First-principles data

## Sc₂CsRbTe₄ [P6̄m2, No. 187]
rSCAN results
remark: doubtful: it includes the strain energy of another functional's geometry
formation enthalpy: -1.45 eV atom⁻¹

## TcK₂I₂Cl₄ [C2/m, No. 12]
r2SCAN+rVV10 results
d_NN(Tc–Cl): 2.37 Å
d_NN(Tc–I): 2.74 Å
d_NN(K–Cl): 3.21 Å

## SnBaAsO [P6₃mc, No. 186]
r2SCAN+rVV10 results
L*: 63
a* value: -5
CIELAB b*: 4
CIE 1976 a,b chroma: 6

## KTe₂F₉ [P1̄, No. 2]
HSE06 hybrid DFT results
computed E_g: 6.14 eV

## orthorhombic ZnGeN₂
HSE06 hybrid DFT results
computed E_g: 3.25 eV
measured: band gap = 3.2 eV

## Ru₃W [Pmm2, No. 25]
HSE06 hybrid DFT results
computed E_g: 0.00 eV

## AgSiTeO6 [C2/c]
r2SCAN meta-GGA results
bandgap pressure coefficient α_P: 4.1 meV/GPa
computed bandgap volume deformation potential α_V: -0.46 eV
computed derivative of the smallest direct gap with respect to ln V: -0.32 eV
d ln μ/d ln V of the magnetic moment μ: -0.06
bulk modulus (K): 112 GPa

## VSrKO₄(111) surface [Pnma, No. 62]
r2SCAN+rVV10 results
γ_surf: 0.76 J m-2

## MgLiCsH₄ [R3m, No. 160]
r2SCAN meta-GGA results
volume: 14.4 Å^3/atom

## InMg₄ [I4/m, No. 87]
r2SCAN meta-GGA results
occupation n_5s per In atom: 1.7
mean energy of the filled indium 5s states measured from the Fermi level: -5.66 eV
occupation n_5p per In atom: 3.6
mean energy of the filled indium 5p states measured from the Fermi level: -2.65 eV

## PaAlMg₂S₆ [R3, No. 146]
r2SCAN meta-GGA results
computed E_g: 1.92 eV

## ZnIr₆Fe₂ [P4₂/mnm, No. 136]
r2SCAN meta-GGA results
orbital-resolved DOS at E_F for Fe 3d (eV⁻¹ per Fe atom): 0.68
orbital-resolved DOS at E_F for Ir 5d (eV⁻¹ per Ir atom): 0.93
orbital-resolved DOS at E_F for Zn 3d (eV⁻¹ per Zn atom): 0.028

## C₁₁H₁₂ClNO₄S [P1̄, No. 2]
r2SCAN+rVV10 results
mean atoms-in-molecules (AIM) basin volume for C: 9.4 Å^3
mean atoms-in-molecules (AIM) basin volume for H: 6.0 Å^3
mean atoms-in-molecules (AIM) basin volume for O: 16.1 Å^3
mean atoms-in-molecules (AIM) basin volume for N: 11.3 Å^3
mean atoms-in-molecules (AIM) basin volume for S: 5.9 Å^3
mean atoms-in-molecules (AIM) basin volume for Cl: 28.8 Å^3

## La4Sc2O9 [P3m1]
r2SCAN meta-GGA results
formation enthalpy: -3.60 eV atom⁻¹

## La2MgSnO6 [R-3], holes
HSE06 + spin-orbit coupling results
S at carrier concentration 1e+18 cm⁻³ and T = 300 K: 761 μV K⁻¹
S at carrier concentration 1e+19 cm⁻³ and T = 300 K: 562 μV K⁻¹
S at carrier concentration 1e+20 cm⁻³ and T = 300 K: 365 μV K⁻¹
S at carrier concentration 1e+21 cm⁻³ and T = 300 K: 172 μV K⁻¹

## KAsF₆ [R3̄m, No. 166]
r2SCAN meta-GGA results
d_NN(As–F): 1.74 Å
d_NN(K–F): 2.85 Å

## CuZrSiP [P4/nmm, No. 129]
r2SCAN meta-GGA results
remark: metallic, and in good metals electrons carry most of the heat
electronic contribution to the thermal conductivity at room temperature (Wiedemann–Franz law): 47 W/(m K)
bulk modulus divided by modulus of rigidity: 1.51
compressional wave velocity: 6.86 km/s
transverse sound velocity: 4.07 km/s
Debye sound velocity v_D: 4.50 km/s
Debye temp.: 541 K
κ_ph,min: 1.4 W/(m K)

## CuZrSc₂O [P4/mmm, No. 123]
r2SCAN meta-GGA results
average QTAIM charge of Sc: 1.36 e
average QTAIM charge of Zr: 1.06 e
average QTAIM charge of Cu: -2.18 e
average QTAIM charge of O: -1.60 e

## Fe₅Ta₄Ti [P4/mmm, No. 123]
r2SCAN meta-GGA results
net magnetic moment μ: 0.40 μ_B/atom

## Ga₃Au₅Ca₂ [P4̄m2, No. 115]
r2SCAN meta-GGA results
Im ε_inter at ħω = 0.5 eV: 52
Im ε_inter at ħω = 0.75 eV: 34
Im ε_inter at ħω = 1 eV: 50
Im ε_inter at ħω = 1.25 eV: 34
Im ε_inter at ħω = 1.5 eV: 22
Im ε_inter at ħω = 2 eV: 13

## geikielite (TiMgO₃) [R3̄, No. 148]
r2SCAN meta-GGA results
K_0: 181 GPa
measured: bulk modulus = 161 GPa (single crystal, high-pressure single-crystal X-ray diffraction)

## BaFeRuO6 [P312]
r2SCAN+U results
principal EFG component V_zz at the Ru site: -23.7 ×10²¹ V/m²
(V_xx − V_yy)/V_zz at the Ru site: 0.00
absolute value of the nuclear quadrupole coupling constant of ruthenium: 264 MHz
highest zero-field quadrupole resonance frequency of the Ru nuclei: 79.2 MHz
principal EFG component V_zz at the O site: 7.44 ×10²¹ V/m²
(V_xx − V_yy)/V_zz at the O site: 0.52

## AuCu₅Co₄Hf₆ [Amm2, No. 38], -1.6% strain applied along the [001] axis
CHGNet 0.3.0 (machine-learned potential) results
strain-induced change in total energy: 0.831 meV/atom
uniaxial stress σ (positive in tension): -1.004 GPa

## Pd₂La₂SbAs [P6̄m2, No. 187]
r2SCAN meta-GGA results
Im ε_inter at ħω = 0.5 eV: 1.6
Im ε_inter at ħω = 0.75 eV: 1.9
Im ε_inter at ħω = 1 eV: 2.6
Im ε_inter at ħω = 1.25 eV: 12
Im ε_inter at ħω = 1.5 eV: 29
Im ε_inter at ħω = 2 eV: 18